Computed values

Formula; Space group; System; expt.; Theory; Remark; Result
vacancy-ordered double perovskite Cs₂TeBr₆; -; -; volume 35.71 Å³/atom (diffraction); HSE06; -; volume 39.2 Å³/atom
MnK₆S₄; #186; at 300 K; -; r2SCAN+rVV10; -; "cubic forces at classical thermal displacements percent of harmonic 26; four phonon percent of heat carrying phonons scattering 8; tunnelling percent of conductivity 17"
Ca₁₂SrBa₃; #123; -; -; r²SCAN; -; "mean Bader basin volume (Ba) 42.7 Å³; mean Bader basin volume (Sr) 32.2 Å³; mean Bader basin volume (Ca) 50.7 Å³"
WYBa₂O₆; #166; -; -; r2SCAN+U; -; "electron mass (in the ab plane) 0.98 m_e; electron mass (along c) 0.90 m_e"
Ti; #166; -1.6% uniaxial strain along [1-100]; -; MEAM (force field); -; "energy relative to the unstrained cell 1.791 meV/atom; uniaxial stress, positive in tension -2.041 GPa"
MgLaSn; P4/nmm; -; -; optB88-vdW; -; density of states within about 0.2 eV of the Fermi level 1.084 states/eV per atom
BaO₁₀; #124; -; -; PBEsol; without LO-TO splitting; highest zone-center phonon frequency 1501 cm-1
CaSrO₄; #12; -; -; MACE-MPA-0 (machine-learned potential); doubtful: it relaxed to a cell whose proportions differ from the given one's by over 8%; volume 14.4 Å³/atom
K₃Si₂As₃; #8; no spin; -; r2SCAN+rVV10; -; volume 31.1 Å³/atom
CoNi6Sb; P4/mmm; -; -; PET-OMat-S (machine-learned potential); -; "elastic constant C44 87.09 GPa; Poisson's ratio (Hill average) 0.330; longitudinal speed of sound in a polycrystal 5.371 km/s; transverse speed of sound in a polycrystal 2.707 km/s; elastic Debye temperature 396.0 K"
Ga₆Ta₁₀B; #162; -; -; r²SCAN; -; "field gradient Vzz (Ga) -6.30 ×10²¹ V/m²; field gradient's asymmetry (Ga) 0.96; quadrupole coupling size (Ga) 26.0 MHz; highest NQR line (Ga) 14.9 MHz; field gradient Vzz (B) -0.24 ×10²¹ V/m²; field gradient's asymmetry (B) 0.00"
In₉Mg₂Sr₃; #71; -; -; r²SCAN; -; "reflectance (450 nm) 68 %; reflectance (550 nm) 65 %; reflectance (633 nm) 61 %; reflectance (650 nm) 61 %"
Sc6Sb2AsSe3; C2/m; -; -; r²SCAN; -; "electrons per atom (filled shells, As 4s) 1.6; band centre from the Fermi level (filled shells, As 4s) -11.70 eV; electrons per atom (filled shells, As 4p) 4.1; band centre from the Fermi level (filled shells, As 4p) -3.54 eV; electrons per atom (filled shells, Se 4p) 4.8; band centre from the Fermi level (filled shells, Se 4p) -4.97 eV"
Zr7N8; P-3m1; (0001) surface; -; r²SCAN; -; work function 2.78 eV
film of MgF₂(101) on NbBO₄(110); -; -; -; r2SCAN+rVV10; -; "work of separation 1.47 J/m²; shortest distance across 1.95 Å"
AlReFe₂; #123; -; -; r²SCAN; -; net magnetic moment 0.00 μB/atom